Simulation summary

At the PBE+SOC level, cubic HgF2 (at 3 GPa) shows a direction-averaged hole mass mh (harmonic mean) of 2.225 m_e. Experiment gives AlSb (F-43m) a hole mass of 0.4 m_e. At the DFT-LDA level, AlSb [F-43m] shows a direction-averaged hole mass mh (harmonic mean) of 0.176 m_e. According to r²SCAN+D3(BJ), SnGeO3 [C2/m] (+1.5% biaxial strain in the (001) plane) has a direction-averaged hole mass mh (harmonic mean) of 0.476 m_e. According to PBE+D3(BJ), rock-salt BaS (+2% biaxial strain in the (001) plane, other dimensions held) has a direction-averaged hole mass mh (harmonic mean) of 0.572 m_e, an energy relative to the unstrained structure of 8.275 meV atom⁻¹ and an avg. in-plane stress (+ = tension) of 2.068 GPa. At the r2SCAN meta-GGA level, HfSiSe4 [I4_1/amd] shows a direction-averaged hole mass mh (harmonic mean) of 0.854 m_e. In the lab, WS2 (single layer, P63/mmc) shows a hole mass of 0.4 m_e (monolayer, film, 110 K, ARPES). At the GFN1-xTB (tight binding) level, 3R-WS2 [R3m] (-2.4% biaxial strain in the (0001) plane) shows a direction-averaged hole mass mh (harmonic mean) of 0.715 m_e, an energy relative to the unstrained structure of 15.44 meV atom⁻¹ and an avg. in-plane stress (+ = tension) of -6.349 GPa. According to DFT (PBEsol), Na3As-type Na3Sb has a direction-averaged hole mass mh (harmonic mean) of 0.180 m_e. According to rev-vdW-DF2, GeBi3SbTe7 [P3m1] has a direction-averaged hole mass mh (harmonic mean) of 0.080 m_e. At the DFT-LDA level, zinc-blende SiGe (-0.5% biaxial strain in the (001) plane) shows a direction-averaged hole mass mh (harmonic mean) of 0.167 m_e, an energy relative to the unstrained structure of 0.530 meV atom⁻¹ and an avg. in-plane stress (+ = tension) of -0.833 GPa. At the RPBE level, Ga3Al3As5Sb [Cm] shows a direction-averaged hole mass mh (harmonic mean) of 0.165 m_e. At the DFT (PBE) level, a nanosheet of HfZrSiGeTe8 (-1% uniaxial strain along a shortest lattice vector) shows a direction-averaged hole mass mh (harmonic mean) of 0.197 m_e, an energy relative to the unstrained structure of 0.779 meV atom⁻¹ and a uniaxial stress as force per unit width (positive for tension) of -0.684 N/m. At the r2SCAN meta-GGA level, CdSnO3 [R32] (remark: doubtful) shows a direction-averaged hole mass mh (harmonic mean) of 1.667 m_e. According to DFT (PBE), TiMn3O6 [R3] (remark: doubtful) has a direction-averaged hole mass mh (harmonic mean) of 1.452 m_e. According to DFT (PBEsol), YScInN3 [P3m1] (remark: doubtful) has a direction-averaged hole mass mh (harmonic mean) of 0.412 m_e. According to DFT-LDA, calcite-type AlBO3 [R-3c] has a direction-averaged hole mass mh (harmonic mean) of 1.267 m_e. At the DFT (PBEsol) level, YPb2TaO6 [Amm2] shows a direction-averaged hole mass mh (harmonic mean) of 0.744 m_e. In the lab, unstrained CdTe (F-43m) shows a hole mass of 0.63 m_e. According to WC, zinc-blende CdTe [F-43m] (+1% biaxial strain in the (001) plane) has a direction-averaged hole mass mh (harmonic mean) of 0.125 m_e. At the DFT (PBE) level, Na4AgCl5 [Immm] (remark: doubtful) shows a direction-averaged hole mass mh (harmonic mean) of 1.583 m_e. At the DFT (PBEsol) level, a nanosheet of Sn6TeSSe10 shows a direction-averaged hole mass mh (harmonic mean) of 0.373 m_e and a mixing energy relative to isostructural Sn3SSe5 and Sn3TeSe5 sheets of 0.184 meV atom⁻¹. According to DFT (PBEsol), LuGa2AlO6 [R3] has a direction-averaged hole mass mh (harmonic mean) of 1.986 m_e. At the DFT (PBE) level, ScAlGaN3 [P3m1] shows a direction-averaged hole mass mh (harmonic mean) of 0.689 m_e, a Hill-averaged shear modulus GH of 144.4 GPa, a polycrystalline Young's modulus (Hill) of 356.4 GPa, a C11 of 454.9 GPa and a C12 of 125.0 GPa. At the DFT (PBE) level, HfGeO4 [Cmmm] shows a direction-averaged hole mass mh (harmonic mean) of 1.738 m_e, a Hill-averaged shear modulus GH of 110.2 GPa, a polycrystalline Young's modulus (Hill) of 281.0 GPa, a polycrystalline transverse sound velocity of 3.773 km s⁻¹ and a Debye temperature (elastic) of 558.0 K. According to DFT (PBE), Cr2TaNbO8 [Imm2] has a direction-averaged hole mass mh (harmonic mean) of 1.837 m_e and a maximum site-projected spin moment of 2.962 μ_B. According to DFT (PBEsol), Sr2TiSnO6 [Pmm2] (at 5 GPa) (remark: doubtful) has a direction-averaged hole mass mh (harmonic mean) of 1.079 m_e.